orthorhombic Ba8AgAu2N in Cmmm / r²SCAN / R(450 nm) 37 % / R(550 nm) 46 % / R(633 nm) 54 % / R(650 nm) 55 %
C12H9Ag3As2N2O12 in P-1 / r2SCAN+rVV10 / incompressibility 27 GPa
hexagonal Cs3Sb2I9 in P63/mmc / r²SCAN / volume per atom 47.3 Å³/atom; vs experiment: Cs3Sb2I9 (P-3m1): volume 46.04 Å³/atom (diffraction)
monoclinic Fe3Al4 in C2/m / r²SCAN / elastic constant C44 109 GPa / elastic constant C55 106 GPa / elastic constant C66 102 GPa / elastic constant C15 -7.0 GPa / elastic constant C25 -0.4 GPa / elastic constant C35 3.8 GPa